DFT results

At the r2SCAN+rVV10 level, tetragonal CaY2AlO5Cl (space group P4/nmm) shows a mass density of 4.48 g/cm^3, an energy relative to competing phases of 90 meV per atom and a cohesive energy of 6.52 eV/atom.
At the r2SCAN with HSE06 band edges level, sulfur replacing nitrogen (S_N) in tetragonal SrTiN2 (space group P4/nmm) (Wyck. 2c, x/a = 0.25, y/b = 0.25, z/c = 0.68) (remark: further charges may be stable) shows a (1+/0) donor level above the valence band of 1.95 eV and a donor ionization energy (1+/0) of 0.01 eV.
According to HSE06, the (001) face of tetragonal MgHgSi2As4 (space group I-4) (terminated by a half layer of As over HgSi, from the bulk band edges) has a surface ionization potential (IP) of 5.56 eV.
According to SevenNet-l3i5 (machine-learned potential), rhombohedral SrIn2SnO6 (space group R3) has an elastic modulus C44 of 46.14 GPa, a Poisson's ratio ν_H in the Hill approximation of 0.328, a v_L (polycrystal) of 5.553 km/s, a shear sound speed (polycrystalline) of 2.807 km/s and a Debye temperature (elastic) of 387.0 K.
According to r2SCAN+U, monoclinic Li4CoPoO6 (space group C2) has a calculated direct band gap of 1.34 eV and a calculated E_g (with SOC) of 1.28 eV.
At the PBEsol level, tetragonal Cu3Ni (space group I4/mmm) shows a calculated energy band gap of 0.00 eV. Experimentally, Cu0.75Ni0.25 (alloy, Fm-3m) has a band gap of 0 eV (metallic, no gap).
At the r2SCAN+SOC level, n-type carriers in tetragonal ordered Mg0.2Hg0.8Se (space group I-4m2) (remark: The undoped crystal's own electrons and holes change the coefficient by 10 μV/K or more up to 10¹⁸ per cm³ at 300 K, up to 10¹⁸ at 600 K and up to 10¹⁹ at 900 K, and the second set's often at heavier doping and lower temperature too. Those values hang on the gap, and on giving electrons and holes the same relaxation time. r2SCAN can close a real gap. HSE06 gives these bands a gap of 0.32 eV) shows a maximum power factor per unit relaxation time (PF/τ) at 300 K of 0.54 ×10¹⁰ W/(m K² s), a maximum power factor per unit relaxation time (PF/τ) at 600 K of 1.9 ×10¹⁰ W/(m K² s) and a maximum power factor per unit relaxation time (PF/τ) at 900 K of 3.8 ×10¹⁰ W/(m K² s).
According to HSE06+SOC, rock-salt LaAs (space group Fm-3m) has an undoped conductivity σ divided by scattering time τ at 300 K of 8.9 ×10¹⁸ per Ω m s, an undoped conductivity σ divided by scattering time τ at 600 K of 12 ×10¹⁸ per Ω m s and an undoped conductivity σ divided by scattering time τ at 900 K of 16 ×10¹⁸ per Ω m s.
At the PET-OMat-S (machine-learned potential) level, orthorhombic ordered CdS0.6Se0.4 (space group Immm) shows a cell volume per atom of 22.0 Å3/atom.
According to HSE06, ordered spinel Li2NiMn3O8 has a calculated direct band gap of 3.56 eV.
According to r2SCAN+SOC, hexagonal Ti4RuAlC2 (space group P-6m2) (in the Zr4RuAlC2 lattice) has a calculated energy band gap of 0.00 eV.
At the HSE06 level, rhombohedral Li2O2 (space group R3m) shows a calculated energy band gap of 4.18 eV. In the lab, Li2O2 (P63/mmc) shows an optical gap of 3.0 eV (powder, 295 K, UV/Vis diffuse reflectance).
At the r2SCAN+rVV10 level, rhombohedral Cs4La3PuS8 (space group R-3m) shows an electron density-of-states effective mass of 8.4 m_0, a conduction-band effective DOS at 300 K of 6.1e+20 cm^-3, a spacing of the two lowest conduction bands in the spin channel of the CBM of 0.00 eV, a spin splitting between the conduction band edges of 0.34 eV, an effective hole mass for density of states calculations of 11 m_0 and a N_v at 300 K of 9.5e+20 cm^-3.
According to r2SCAN, tetragonal Ba2LuRuO6 (space group P4/mmm) (in the Sr2LuRuO6 lattice) (remark: doubtful) has a spin polarisation in the vicinity of the Fermi level of 13.55 %.
According to r2SCAN, tetragonal ZrV2Al4 (space group I4/mmm) has a bulk modulus K of 122 GPa.
According to HSE06, monoclinic C5Cl3MnO5Sn (space group P21/c) (+2% biaxial strain in (001), no Poisson relaxation) (remark: doubtful) has a m_h* (harmonic average over directions) of 6.565 m_0.
At the r2SCAN+rVV10 level, the (001) surface of Ba3Bi2Se6 (space group C2/m) (ending in half a plane of Se over Bi) shows an isotropic part of the surface stress tensor (positive for tension) of -0.9 N/m.
According to PET-MAD-S 1.6 (machine-learned potential), monoclinic ScSbSTe2 (space group Cm) (remark: without LO-TO splitting) has a highest optical phonon frequency at Γ of 281 1/cm.
According to r2SCAN+rVV10, CaSnSb (space group P4/nmm) has an electric field gradient V_zz at Ca of 3.47 ×10²¹ V/m², a η_Q(Ca) of 0.00, a modulus of the calcium nuclear quadrupole coupling e²Qq/h of 3.42 MHz, a highest pure quadrupole resonance frequency of calcium of 0.733 MHz, an electric field gradient V_zz at Sn of -13.6 ×10²¹ V/m² and a η_Q(Sn) of 0.00.
At the r2SCAN+SOC level, tetragonal ScMgTi (space group P4/nmm) shows a m_orb(Ti) for M ∥ c of -0.011 Bohr magnetons.
At the r2SCAN+U level, orthorhombic UVO5 (space group Pbcm) shows a calculated direct band gap of 1.07 eV and a calculated E_g (with SOC) of 0.95 eV.
According to r2SCAN+rVV10, monoclinic LiTlPaSe3 (space group P21/m) has an electron mass parallel to the b-axis of 3.6 m_0, a m_e* along a of 4.7 m_0 and an electron effective mass perpendicular to the ab plane of 46 m_0.
At the r2SCAN level, orthorhombic V5Fe6Sn (space group Immm) shows a cell volume per atom of 13.2 Å3/atom.
According to r2SCAN, orthorhombic Pd8CuGa2 (space group Immm) has an Im ε_inter at ħω = 3 eV of 11 and an Im ε_inter at ħω = 5 eV of 5.2.
According to r2SCAN, Ba(BF4)2 (space group C2/m) has a cell volume per atom of 12.6 Å3/atom. In the lab, it shows a volume of 12.61 Å³/atom (200 K, diffraction).
At the perturbation theory (r2SCAN) level, orthorhombic In16O17 (space group Amm2) shows an electronic contribution to the dielectric constant as entered in AMSET of 5.3.
According to r2SCAN+rVV10, Ba5Bi2OTe (space group P4/mmm) has an electron mass m* in the basal (ab) plane of 0.20 m_0 and an effective electron mass in the c direction of 1.0 m_0.
According to Slack's formula on r2SCAN+D3's elastic constants, tetragonal Al2BiAs (space group I-42d) has a Slack-model lattice thermal conductivity κ_L at 300 K of 6.35 W/m-K.
At the r2SCAN level, Mg5Ag4Zn (space group P4/mmm) shows a cell volume per atom of 17.9 Å3/atom.
At the r2SCAN+rVV10 level, P-3m1 PdTe2(0001) on P-3m1 CaMg2N2(0001) shows a shortest interfacial contact distance of 2.97 Å and an interface dipole barrier of 1.60 eV.
According to r2SCAN+rVV10, amorphous S50Te37Sb8Ge5 (remark: a learned potential made the glass) has a ρ of 4.20 g/cm^3.
At the r2SCAN level, rhombohedral LaMg2Zn2Ga2 (space group R-3m) shows a maximum ρλ over the transport axes of 36.3 ×10⁻¹⁶ Ω m².